Compound; Symmetry; System; Functional; Remark; Result; observed
Zn2Ge2AsP3; #5; substitutional O on the As site (O_{As}), growth conditions most conducive to defect formation; r2SCAN with HSE06 band edges; further charges may be stable; "E_f(q = +1, E_F = E_VBM) 1.36 eV; E_f(q = 0, E_F = E_VBM) 2.14 eV; E_f(q = -1, E_F = E_VBM) 2.90 eV"; -
spinel Yb2MgSe4; -; -; r2SCAN+rVV10; -; magnitude of the spin contribution to the ytterbium magnetic moment in the presence of SOC 0.59 μ_B; -
Cs2Cu2MgBr6; #12; -; r2SCAN+rVV10; -; "Cs-site V_zz 1.75 ×10²¹ V/m²; electric field gradient asymmetry η at the cesium nucleus 0.01; magnitude of C_Q(Cs) 0.145 MHz; frequency of the uppermost Cs NQR line 0.031 MHz; Cu-site V_zz 10.9 ×10²¹ V/m²; electric field gradient asymmetry η at the copper nucleus 0.00"; -
diamond cubic silicon; #227; Sn–Sn defect pair (Sn_{Si}–Sn_{Si}); r2SCAN; -; pair binding energy for Sn_{Si}^{×} + Sn_{Si}^{×} ⇌ (Sn_{Si}-Sn_{Si})^{×} (energy cost of separating the pair) -0.09 eV; -
Al2S2ClBr; #8; substitutional Se on the S site (Se_{S}) (site 2 of 2), 1/12 substitution; MACE-MPA-0+D3(BJ) (machine-learned potential); -; substitutional energy 0.47 eV; -
BaGa2As2; #10; -; r2SCANh; -; average volume per atom 25.9 Å^3/atom; BaGa2As2 (P21/c): volume = 25.62 Å³/atom (200 K, diffraction)
U3Ta2NbC6; #12; -; r2SCAN; -; "U 6d electron count per atom (filled states) 2.6; U 5f electron count per atom (filled states) 2.8; occupied U 5f band centre relative to E_F -1.21 eV; Ta 5d electron count per atom (filled states) 3.5; Nb 4d electron count per atom (filled states) 3.7; C 2p electron count per atom (filled states) 3.1"; -
CrB-type manganese monoboride; -; -; r2SCAN; -; "modulus of elasticity in shear 197 GPa; E-modulus 469 GPa"; -
KAuSe2; #127; -; PBEsol+D3(BJ); doubtful: it includes the strain energy of another functional's geometry; formation enthalpy -0.52 eV atom⁻¹; -
AgBiP2Se6; R3; -; r2SCAN; -; bulk elastic modulus 17 GPa; -
SrIrIn3; Imma; -; r2SCAN; -; average volume per atom 27.3 Å^3/atom; -
Rh3Bi2As; #36; -; r2SCAN; -; "magnitude of C_Q(As) 40.6 MHz; frequency of the uppermost As NQR line 22.7 MHz"; -
Ca2In2O5; #46; positive charge carriers (holes); r2SCAN + spin-orbit coupling; -; "maximum PF/τ at 300 K 8.5 ×10¹⁰ W/(m K² s); maximum PF/τ at 600 K 16 ×10¹⁰ W/(m K² s); maximum PF/τ at 900 K 22 ×10¹⁰ W/(m K² s)"; -
MgCaTe2; #123; -; PBEsol+D3; -; lowest zone-center optical phonon frequency (negative if imaginary) 46.05 cm-1; -
WIr5Ga4; #123; -; r2SCAN; -; "width of the photon-energy range with hyperbolic dispersion 0.00 eV; ⟨ε_2^inter⟩ (800–2500 nm) 39"; -
NaAg2SbBr8; #10; -; r2SCAN+rVV10; -; local magnetic moment on Ag 0.10 μ_B; -
Pd3Se; #63; -; HSE06; -; average volume per atom 16.5 Å^3/atom; -
H8NC3Cl; #14; under uniaxial strain of -1.2% in the [010] direction; r2SCAN; -; average volume per atom 9.5 Å^3/atom; unstrained H8NC3Cl (P21/c): volume = 9.42 Å³/atom (296 K, diffraction)
AlN glass; -; interstitial B (B_{i}); HSE06; "this method missed its lab check in oxides; a learned potential made the glass"; "standard deviation of the vertical +2 → +3 trap level above the valence band edge, taken over sites 0.39 eV; standard deviation of the vertical +2 → +1 trap level above the valence band edge, taken over sites 0.31 eV"; -
FrY3F10; Fm-3m; at 300 K; r2SCAN; -; "lattice thermal conductivity κ_L 3.1 W/mK; isotopically pure lattice thermal conductivity 3.1 W/mK; polycrystalline lattice thermal conductivity (100 nm grain size) 2.3 W/mK; thermal diffusivity α (lattice only) 1.2 mm²/s; constant-volume volumetric heat capacity ρc_v 2.52 MJ/(m³ K); heat-capacity-weighted anharmonic linewidth (% of frequency) 2.3"; -
Ca2RhZn3; P63/mmc; -; r2SCAN; -; "Ca-site V_zz 1.05 ×10²¹ V/m²; electric field gradient asymmetry η at the calcium nucleus 0.00; magnitude of C_Q(Ca) 1.03 MHz; frequency of the uppermost Ca NQR line 0.221 MHz; Rh-site V_zz -6.38 ×10²¹ V/m²; electric field gradient asymmetry η at the rhodium nucleus 0.00"; -
V2Pd9Zn; #123; -; r2SCAN; -; net spin moment 0.00 μ_B/atom; -
PdNb2Se6; C2/m; -1% biaxial strain in the (100) plane; r2SCAN+D3(BJ); -; "longest Se–X distance (X = first-shell neighbor) 2.733 Å; strain perpendicular to the (100) plane 0.635 %"; -
bridgmanite (magnesium metasilicate); #62; -; r2SCAN; -; highest LO frequency of the IR-active modes 945 cm-1; -
cubic cesium trichlorostannate; #221; -; optB88-vdW; -; formation enthalpy -1.69 eV atom⁻¹; -
TaW2As3; P-6m2; -; r2SCAN+rVV10; -; "modulus of elasticity in shear 118 GPa; E-modulus 299 GPa"; -
Ba2HfO4; I4/mmm; -; HSE06; -; calculated E_gap 4.89 eV; -
(10-11)-oriented Cr5Al8 surface; #160; top layer 2 Al, then 2 Al and Al; r2SCAN; -; workfunction 4.43 eV; -
LaY5Rh6; #71; -; r2SCAN; -; "σ_abs/V for a small spherical nanoparticle in water at λ = 400–700 nm 21 μm²/μm³; σ_abs/V for a small spherical nanoparticle in water at λ = 700–1350 nm 6.4 μm²/μm³"; -
cupromolybdite (Cu3Mo2O9); -; -; r2SCAN; -; "C11 64.9 GPa; C12 45.5 GPa; C13 23.9 GPa; C22 209 GPa; C23 48.1 GPa; C33 80.3 GPa"; -
BaCa2MgO; #123; -; MACE-MPA-0 (machine-learned potential); without LO-TO splitting; ω_max(Γ) 201 cm-1; -
Sr3Co2IrO9; #5; -; r2SCAN+U; -; "convex hull distance ΔE_hull 20 meV per atom; calculated density 6.58 g/cc; formation energy with SOC -2.000 eV atom⁻¹"; -